Crystal, Symmetry, System, Method, Remark, Result, expt.
ScYAl2N4, P4mm, -, PBE, doubtful, mean electron mass 0.24 m_e, -
Rb2KNaO4, P-6m2, temperature: 300, "PET-OMAD, anharmonic (SCPH) (on a structure that the potential relaxed and DFT didn't)", -, lowest static frequency in the superlattice at 300 K by SCPH in a learned potential 3 cm⁻¹; static frequency of the softest mode that doubles the cell at 300 K by SCPH in a learned potential 3 cm⁻¹; anharmonicity σ at 300 K by SCPH in a learned potential 0.39; vibrational free energy at 300 K by SCPH in a learned potential -15.5 meV per atom, -
AgP2O6, Pmc2_1, -, r2SCAN, -, density 2.73 g/cm³; cohesive energy 4.72 eV/atom, -
Y3ThP4, I4/mmm, -, r2SCAN, -, net moment 0.00 μB/atom, -
BaRhSi, Pnma, -, r2SCAN, -, width of the hyperbolic range of photon energy 0.00 eV; chroma C* 2; lightness L* 67; redness a* 2; yellowness b* 2; least plasma energy over polarisations 1.33 eV, -
InTa2S4, P3m1, -, r2SCAN+rVV10, -, energy of formation -1.07 eV/atom, -
Ag2PdO2, Immm, -, r2SCAN, -, volume 13.6 Å³/atom, volume = 13.56 Å³/atom (diffraction)
CaGa2As2, R-3m, -, GW (G0W0@r2SCAN), -, calculated band gap 0.59 eV, -